Sc2NiAl3 (R-3m) | r²SCAN | C33: 219.4 GPa | C44: 72.88 GPa | ν (Hill average): 0.215 | v_L (polycrystal): 7.385 km/s | polycrystalline shear wave velocity: 4.450 km/s | θ_D from the mean sound velocity: 574.1 K
EuO (Fm-3m) | AM05 | C33: 229 GPa | C44: 58.9 GPa | C66: 58.9 GPa [measured: C44 = 54 GPa (ultrasonic velocity)]
Ca2N (R-3m) | revPBE | C33: 51.0 GPa | C44: 3.1 GPa | C66: 34.7 GPa
Sc3Au2Zn (P4/mmm) | HSE06 | C33: 103.3 GPa | C44: 62.61 GPa | ν (Hill average): 0.306 | v_L (polycrystal): 4.192 km/s | polycrystalline shear wave velocity: 2.218 km/s | θ_D from the mean sound velocity: 275.1 K
zinc-blende ZnSe (F-43m) | BLYP | C33: 71.5 GPa | C44: 35.1 GPa | C66: 35.1 GPa [measured: C44 = 40.6 GPa (zinc blende)]
Ti2Al3 (I4/mmm) | PBEsol | C33: 158.2 GPa | C44: 59.08 GPa | ν (Hill average): 0.308 | v_L (polycrystal): 6.897 km/s | polycrystalline shear wave velocity: 3.633 km/s | θ_D from the mean sound velocity: 481.3 K
YAB (YAB) | BEEF-vdW | C33: 251 GPa | C44: 69.0 GPa | C66: 90.2 GPa [measured: C33 = 270.9 GPa (295 K, ultrasonic pulse-echo), C44 = 74.9 GPa (295 K, ultrasonic pulse-echo)]
calcium metagermanate perovskite (Pnma) | SCAN | C33: 342 GPa | C44: 131 GPa | C66: 147 GPa